Computed values

We ran hybrid DFT (HSE06) on Ag4Bi in C2/m and found that its lowest optical-branch frequency at the BZ center (negative for an imaginary mode) is 59.59 cm-1.
We ran DFT (r2SCAN) on Zr2Ni4Al3 in Cmce and found that its N(E_F) is 0.77 per eV per atom.
We ran DFT (r2SCAN) on tetragonal NdFe₂Si₂ in I4/mmm, #139 (remark: metallic, and in good metals electrons carry most of the heat) and found that its ratio of bulk modulus to shear modulus is 1.72, its longitudinal acoustic velocity is 5.84 km/s, its transverse wave speed c_T is 3.34 km/s, its average acoustic velocity is 3.71 km/s, its T_Debye is 434 K and its minimum lattice contribution to the thermal conductivity is 1.1 W m-1 K-1.
We ran r²SCAN+U on MgFe4O5 in C2221 and found that its incompressibility is 139 GPa. Experimentally, Mg0.2Fe0.8O (alloy, NaCl-type cubic, Fm-3m) has a bulk modulus of 148 GPa (300 K, hydrostatic static compression).